Computed values

Al2Rh2Ca (space group P4/mbm) / r²SCAN / EFG V_zz (Al) -1.13 ×10²¹ V/m² / asymmetry parameter η of the Al EFG tensor 0.13 / absolute value of the nuclear quadrupole coupling constant of aluminum 3.99 MHz / highest-frequency Al NQR line 1.19 MHz
ordered InP0.8Sb0.2 (space group I-4m2), -3% biaxial strain in (001), no Poisson relaxation / PET-OMAD-S (machine-learned potential) / lowest q = 0 optical phonon frequency ν_opt (minus sign if imaginary) 31.61 1/cm
Ga2Rh7Ca3 (space group R-3m) / r²SCAN / DOS(E_F) 0.37 per eV per atom
HfP2S6 (space group P4_2/m) / r²SCAN / elastic modulus c16 -0.5 GPa
Hf2La2O7 pyrochlore, Hf vacancy defect / r2SCAN with HSE06 band edges / (+/0) CTL above the VBM 1.64 eV / (+/0) CTL below the CBM 4.34 eV / (0/−) CTL above the VBM 1.65 eV / (0/−) CTL below the CBM 4.33 eV
In3Rh4Zr (space group I4/mmm) / r2SCAN+DMFT at 600 K with a fixed double counting / percentage of magnetic-ion-derived states at the poorer edge of the DMFT gap E_g, reported as 0 if E_g is zero or set by a wide band 0.00 %
Co8Fe (space group I4/mmm) / PBEsol / ρ_calc 9.278 g cm⁻³ / mean nearest-neighbour distance 2.427 angstrom / lattice constant a 7.380 angstrom / c-axis length 3.466 angstrom / average nearest-neighbor distance at the 12-coordinate Fe site 2.475 angstrom
Ni6BP2 (space group P-62m) / r²SCAN / imaginary part of the dielectric constant due to interband transitions at 0.5 eV 8.9 / imaginary part of the dielectric constant due to interband transitions at 0.75 eV 27 / imaginary part of the dielectric constant due to interband transitions at 1 eV 32 / imaginary part of the dielectric constant due to interband transitions at 1.25 eV 33 / imaginary part of the dielectric constant due to interband transitions at 1.5 eV 26 / imaginary part of the dielectric constant due to interband transitions at 2 eV 23
Sn4Ni3 (space group C2/m) / r²SCAN / modulus of rigidity (G) 55 GPa / E 143 GPa [lab value: shear modulus 50 GPa (293 K, from Young's modulus and Poisson's ratio measured in compression), Young's modulus 133.3 GPa (monoclinic)]
Rh4ZrHf2Si4 (space group Immm) / r²SCAN / electron occupation of the 3p subshell per silicon atom 2.9 / occupied Si 3p band center relative to the Fermi level -3.92 eV
V2ZrTa2N5 (space group P3m1), using the Ta2NbV2N5 cell parameters / PBEsol / DOS within ~0.2 eV of E_F 0.237 states/eV per atom
Y4GaTe2Se (space group P2/m) / r2SCAN+rVV10 / DOS(E_F) 0.35 per eV per atom
double perovskite MnSr2TeO6 (space group P2_1/c) / HSE06 / theoretical lowest direct bandgap 2.32 eV
monolayer MoTe2 on HfSiS / r2SCAN+rVV10 / unrelaxed separation energy per unit area 0.307 J/m2 / interfacial separation d_int 3.505 angstrom / work function Φ of the contact 4.728 eV / change in E_vac after adding the 2D layer -0.018 eV
Ni4CaGeP2 (space group P4/mmm) / r²SCAN / spectral width of the indefinite-permittivity range 0.00 eV / mean imaginary dielectric constant ε₂ due to interband transitions at wavelengths of 800 to 2500 nm 29
C5H4O2N4 (space group P-1) / r2SCAN+rVV10 / elastic modulus c24 2.6 GPa / elastic modulus c25 -3.4 GPa / elastic modulus c26 0.9 GPa / elastic modulus c34 -18.3 GPa / elastic modulus c35 -23.5 GPa / elastic modulus c36 9.0 GPa